| compound | space group | system | functional | remark | result | measured |
|---|---|---|---|---|---|---|
| Zn3Mo2O9 | P2_1/m | V_O center, crystallographic site 2e, x/a = 0.34, y/b = 0.25, z/c = 0.74 | r²SCAN with HSE06 band edges | further charges may be stable | unpaired electron number in the q = +2 state 0.00; unpaired electron number in the q = 0 state 0.00; unpaired electron number in the q = -1 state 1 | - |
| Ti2VO4 | Fdd2 | at 600 K | r²SCAN+U | - | frequency at 50% cumulative lattice thermal conductivity 91 cm⁻¹; frequency at 90% cumulative lattice thermal conductivity 252 cm⁻¹ | - |
| Bi12MnO20 | C2 | - | r²SCAN+SOC | - | magnetocrystalline anisotropy K 0.044 MJ/m³; E_MAE 0.14 meV per magnetic atom; spin magnetisation 0.07 T | - |
| Ag2B2SeS3 | C2 | - | r²SCAN | - | largest phonon frequency in the Brillouin zone 695 cm⁻¹; highest LO phonon frequency at Γ 682 cm⁻¹; mean vibrational frequency 285 cm⁻¹; first-moment Debye temperature 546 K; maximum phonon gap 68 cm⁻¹; zero-point energy (ZPE) 53.0 meV per atom | - |
| Sc3InS6 | R3 | Mg on In's site | HSE06 | - | ε(1+/1-) − Ev 0.49 eV; Ec − ε(1+/1-) 1.91 eV | - |
| CuAuBr4 | C2/c | - | r²SCAN+rVV10 shifted to the HSE06 gap | - | calculated offset of the absorption onset above the band gap 0.20 eV; direct absorption edge (α = 10 μm⁻¹) 1.18 eV; 589 nm absorption coefficient due to k-conserving transitions 17 per μm; theoretical maximum power conversion efficiency of a 0.5 μm thick solar cell from direct absorption 22.9 % | - |
| Pb4Ga4GeS12 | P-42_1c | under biaxial strain of +1.2% in the (001) plane | GW (G0W0 from PBE) | - | calculated smallest direct gap 3.121 eV | unstrained Pb4Ga4GeS12 (P-421c): band gap = 2.28 eV (optical absorption edge) |
| DyFe5P3 | Pnma | - | r²SCAN | - | heat of formation -0.63 eV atom⁻¹ | - |
| Zn3BeTe4 | I-42m | Al on Zn's site, site 4d at 0 0.5 0.25, in the growth that favours it most | r²SCAN+rVV10 with HSE06 band edges | - | formation energy (charge +1, Fermi level at VBM) -0.84 eV; formation energy (charge 0, Fermi level at VBM) 1.61 eV; formation energy (charge -1, Fermi level at VBM) 3.71 eV; formation energy (charge -2, Fermi level at VBM) 6.66 eV; formation energy (charge -3, Fermi level at VBM) 9.06 eV | - |
| Rb3(CO3)F | R-3c | - | r²SCAN shifted to the HSE06 gap | - | n(E ⊥ c) at 589 nm 1.56; c-axis refractive index at 589 nm 1.48 | - |
| MgInSb | Pnma | - | r²SCAN+rVV10 | - | DOS effective mass md* of the conduction band 0.61 m_e; Nc at 300 K 1.2e+19 cm⁻³; energy separation between the two lowest conduction bands 0.00 eV; effective hole mass 0.27 m_e; hole density-of-states effective mass 1.2 m_e; valence band effective density of states Nv at 300 K 3.2e+19 cm⁻³ | - |
| AgTePSe | R3m | - | r²SCAN | doubtful: the gap is so narrow that the bands may be inverted | me* 0.06 m_e | - |